Simulation summary

DFT (PBEsol) predicts that β-cristobalite silica (#122) (biaxially strained by +3% in the (001) plane) has a shear modulus (VRH average) of 27.77 GPa, a VRH-averaged elastic modulus E of 58.26 GPa, an elastic stiffness c11 of 89.19 GPa, an elastic stiffness c12 of -45.33 GPa and an elastic stiffness c13 of 10.81 GPa. Measurements on unstrained SiO2 (amorphous) find a Young's modulus of 73 GPa (bulk). Measurements on unstrained SiO2 (amorphous, fused quartz) find a shear modulus of 31.2 GPa (298 K).

DFT (PBEsol) gives InB2N2P (#119) a shear modulus (VRH average) of 118.1 GPa, a VRH-averaged elastic modulus E of 293.1 GPa, an elastic stiffness c11 of 361.3 GPa, an elastic stiffness c12 of 48.70 GPa, an elastic stiffness c13 of 127.7 GPa and an elastic stiffness c33 of 380.6 GPa.

DFT (PBEsol) gives YSc4N5 (#87) a shear modulus (VRH average) of 152.2 GPa, a VRH-averaged elastic modulus E of 364.3 GPa, an elastic stiffness c11 of 405.5 GPa, an elastic stiffness c12 of 99.74 GPa, an elastic stiffness c13 of 99.22 GPa and an elastic stiffness c33 of 396.0 GPa.

DFT (PBEsol) gives AgGaTe2 (I-42d) a shear modulus (VRH average) of 18.12 GPa, a VRH-averaged elastic modulus E of 48.41 GPa, an elastic stiffness c11 of 65.69 GPa, an elastic stiffness c12 of 41.67 GPa and an elastic stiffness c13 of 41.48 GPa.

PET-MAD-S 1.6 (machine-learned potential) predicts that SrMgSi (P-6m2) has a shear modulus (VRH average) of 25.75 GPa, a VRH-averaged elastic modulus E of 62.77 GPa, an elastic stiffness c11 of 93.07 GPa, an elastic stiffness c12 of 31.39 GPa, an elastic stiffness c13 of 15.17 GPa and an elastic stiffness c33 of 48.44 GPa.

DFT (PBEsol) gives InGa2AlAs4 (#111) a shear modulus (VRH average) of 36.66 GPa, a VRH-averaged elastic modulus E of 92.79 GPa, an elastic stiffness c11 of 98.52 GPa, an elastic stiffness c12 of 49.01 GPa and an elastic stiffness c13 of 49.34 GPa.

RPBE predicts that galena (PbS) (Fm-3m) has a shear modulus (VRH average) of 29.13 GPa, a VRH-averaged elastic modulus E of 72.96 GPa, an elastic stiffness c11 of 113.8 GPa, an elastic stiffness c12 of 16.83 GPa and an elastic stiffness c44 of 20.45 GPa. In the lab, it shows a shear modulus of 33 GPa (cubic, 293 K, polycrystal average from single-crystal data), a Young's modulus of 70.2 GPa (300 K, from measured sound speeds, ultrasonic pulse-echo), a C11 of 127 GPa (galena, single crystal, 298 K), a C12 of 29.8 GPa (cubic) and a C44 of 24.8 GPa (300 K).

DFT (PBEsol) predicts that PbF2 (Fm-3m) (at 20 GPa) has a shear modulus (VRH average) of 16.99 GPa, a VRH-averaged elastic modulus E of 49.26 GPa, an elastic stiffness c11 of 188.9 GPa, an elastic stiffness c12 of 150.8 GPa and an elastic stiffness c44 of 15.71 GPa. Experimentally, PbF2 (Fm-3m) at ambient pressure has a C44 of 20.84 GPa (single crystal, single-crystal elastic measurement). Experimentally, PbF2 (cubic, Fm-3m) at ambient pressure has a C12 of 47.2 GPa (single crystal, 300 K). Experimentally, PbF2 (fluorite, Fm-3m) at ambient pressure has a shear modulus of 22.43 GPa (single crystal, 298 K, Hill average of single-crystal constants, resonance) and a C11 of 88.8 GPa (single crystal). Experimentally, PbF2 (β, Fm-3m) at ambient pressure has a Young's modulus of 60.6 GPa.